Computed values

Formula  Space group  System  Method  Result  lab value
Bi1 O7 Y3  #2  Bi interstitial (Biᵢ)  DD-RSH-CAM  transition level above valence band (+3/+1) 2.27 eV; transition level below conduction band (+3/+1) 1.93 eV  -
CaNiGeSi  Cmcm  -  DFT-r2SCAN  resistivity times mean free path along worst axis 20.5 ×10⁻¹⁶ Ω m²  -
Ca3 O1 Si1  #221  -  r2SCAN+rVV10  volume 20.5 Å³/atom  Ca3 O1 Si1 (Pnma): volume = 20.98 Å³/atom (diffraction)
B1 In3 N3 P1  #156  -  r2SCAN+SOC  volume 14.8 Å³/atom  -